Calculated properties

With PET-OMat-S+D3(BJ) (machine-learned potential), we obtain for zinc-blende CdTe [F-43m] (+2.25% biaxial strain in the (111) plane) a mean lattice thermal conductivity at 300 K of 5.116 W/(m K), a lattice thermal conductivity across the c axis at 300 K of 5.288 W/(m K), a lattice thermal conductivity along the c axis at 300 K of 4.772 W/(m K) and a mean lattice thermal conductivity at 300 K with a single isotope of each element of 5.212 W/(m K). Experiment gives unstrained CdTe (F-43m) a thermal conductivity of 7.5 W/(m K) (300 K) and a thermal conductivity of 0.06 W/(cm K) (300 K).
Calculations on antifluorite lithium selenide (+2% (111) biaxial strain) with PET-OMat-S (machine-learned potential) yield a mean lattice thermal conductivity at 300 K of 6.396 W/(m K), a lattice thermal conductivity across the c axis at 300 K of 6.247 W/(m K), a lattice thermal conductivity along the c axis at 300 K of 6.694 W/(m K) and a mean lattice thermal conductivity at 300 K with a single isotope of each element of 6.711 W/(m K).
Calculations on KTaO3 [Pm-3m] with PBEsol (remark: doubtful) yield a mean lattice thermal conductivity at 300 K of 13.84 W/(m K) and a mean lattice thermal conductivity at 300 K with a single isotope of each element of 13.92 W/(m K). In the lab, it shows a thermal conductivity of 13.4 W/(m K) (300 K, 3-omega).
Calculations on rhombohedral barium titanate (uniaxial strain ∥ [0001]: +1.5%) with PET-MAD-S 1.6 (machine-learned potential) yield a mean lattice thermal conductivity at 300 K of 9.130 W/(m K), a lattice thermal conductivity across the c axis at 300 K of 9.686 W/(m K), a lattice thermal conductivity along the c axis at 300 K of 8.018 W/(m K) and a mean lattice thermal conductivity at 300 K with a single isotope of each element of 9.177 W/(m K). Experiment gives unstrained BaTiO3 (P4mm) a thermal conductivity of 6.2 W/(m K) (300 K), a thermal conductivity of 5 W/(m K) (single crystal, in the basal plane, 300 K, steady state) and a thermal conductivity of 2.6 W/(m K) (single crystal, along c, 295 K, frequency-domain thermoreflectance).
Calculations on hexagonal diamond silicon (P = 8 GPa) with PBEsol (remark: doubtful) yield a mean lattice thermal conductivity at 300 K of 74.86 W/(m K), a lattice thermal conductivity across the c axis at 300 K of 79.17 W/(m K), a lattice thermal conductivity along the c axis at 300 K of 66.23 W/(m K) and a mean lattice thermal conductivity at 300 K with a single isotope of each element of 78.68 W/(m K). In experiments on Si (Fd-3m) at ambient pressure, the thermal conductivity is 150 W/(m K) (bulk). In experiments on Si (diamond cubic, Fd-3m) at ambient pressure, the thermal conductivity is 150 W/(m K) (300 K). In experiments on Si (diamond, Fd-3m) at ambient pressure, the thermal conductivity is 148 W/(m K).
With PET-OMAD-S (machine-learned potential), we obtain for K2PdC2 [P-3m1] (+0.5% uniaxial strain along [0001]) a mean lattice thermal conductivity at 300 K of 5.471 W/(m K), a lattice thermal conductivity across the c axis at 300 K of 1.775 W/(m K), a lattice thermal conductivity along the c axis at 300 K of 12.86 W/(m K) and a mean lattice thermal conductivity at 300 K with a single isotope of each element of 5.648 W/(m K).
Calculations on BAlN2 [P3m1] with PET-OMAD-S (machine-learned potential) yield a mean lattice thermal conductivity at 300 K of 31.42 W/(m K), a lattice thermal conductivity across the c axis at 300 K of 27.15 W/(m K), a lattice thermal conductivity along the c axis at 300 K of 39.96 W/(m K) and a mean lattice thermal conductivity at 300 K with a single isotope of each element of 31.74 W/(m K).
With PET-OMAD-S (machine-learned potential), we obtain for LiBGeO4 [I-4, #82] (P = 3 GPa) a mean lattice thermal conductivity at 300 K of 19.54 W/(m K), a lattice thermal conductivity across the c axis at 300 K of 19.53 W/(m K), a lattice thermal conductivity along the c axis at 300 K of 19.57 W/(m K) and a mean lattice thermal conductivity at 300 K with a single isotope of each element of 20.31 W/(m K).
Calculations on rutile zinc fluoride (+1% (001) biaxial strain) with PET-OMAD-S (machine-learned potential) yield a mean lattice thermal conductivity at 300 K of 6.909 W/(m K), a lattice thermal conductivity across the c axis at 300 K of 6.019 W/(m K), a lattice thermal conductivity along the c axis at 300 K of 8.690 W/(m K) and a mean lattice thermal conductivity at 300 K with a single isotope of each element of 6.977 W/(m K).
With PET-OMat-S (machine-learned potential), we obtain for HfSiC2 [P3m1] (+3% uniaxial strain along [1-100]) a mean lattice thermal conductivity at 300 K of 23.34 W/(m K), a lattice thermal conductivity across the c axis at 300 K of 27.52 W/(m K), a lattice thermal conductivity along the c axis at 300 K of 14.98 W/(m K) and a mean lattice thermal conductivity at 300 K with a single isotope of each element of 23.71 W/(m K).
With PET-MAD-S 1.6 (machine-learned potential), we obtain for BeTe [F-43m] (+3.6% biaxial strain in the (110) plane) a mean lattice thermal conductivity at 300 K of 44.80 W/(m K) and a mean lattice thermal conductivity at 300 K with a single isotope of each element of 57.24 W/(m K).
With PET-MAD-S 1.6 (machine-learned potential), we obtain for ordered ZnSe0.5Te0.5 [P-4m2, #115] a mean lattice thermal conductivity at 300 K of 15.63 W/(m K), a lattice thermal conductivity across the c axis at 300 K of 15.66 W/(m K), a lattice thermal conductivity along the c axis at 300 K of 15.57 W/(m K) and a mean lattice thermal conductivity at 300 K with a single isotope of each element of 16.34 W/(m K).
Calculations on calcium cadmium phosphide (CaCd2P2) [P-3m1, #164] (+1.2% (0001) biaxial strain) with PET-OMAD-S (machine-learned potential) yield a mean lattice thermal conductivity at 300 K of 2.882 W/(m K), a lattice thermal conductivity across the c axis at 300 K of 3.090 W/(m K), a lattice thermal conductivity along the c axis at 300 K of 2.466 W/(m K) and a mean lattice thermal conductivity at 300 K with a single isotope of each element of 2.919 W/(m K).
Calculations on zinc-blende ZnSe [F-43m] (at 2 GPa) with PBEsol yield a mean lattice thermal conductivity at 300 K of 22.04 W/(m K) and a mean lattice thermal conductivity at 300 K with a single isotope of each element of 23.37 W/(m K). Measurements on ZnSe (F-43m) at ambient pressure find a thermal conductivity of 0.19 W/(cm K), or 19 W/(m K) (298 K).
Calculations on Ga3P2Sb [Imm2, #44] with PET-OMat-S (machine-learned potential) yield a mean lattice thermal conductivity at 300 K of 24.61 W/(m K) and a mean lattice thermal conductivity at 300 K with a single isotope of each element of 25.61 W/(m K).
With PET-MAD-S 1.6 (machine-learned potential), we obtain for cubic aluminum phosphide (+1% (001) biaxial strain) a mean lattice thermal conductivity at 300 K of 110.9 W/(m K), a lattice thermal conductivity across the c axis at 300 K of 111.2 W/(m K), a lattice thermal conductivity along the c axis at 300 K of 110.2 W/(m K) and a mean lattice thermal conductivity at 300 K with a single isotope of each element of 110.9 W/(m K). As measured, unstrained AlP (cubic, F-43m) has a thermal conductivity of 92 W/(m K). As measured, unstrained AlP (zincblende, F-43m) has a thermal conductivity of 90 W/(m K) (298 K) and a thermal conductivity of 0.9 W/(cm K), or 90 W/(m K).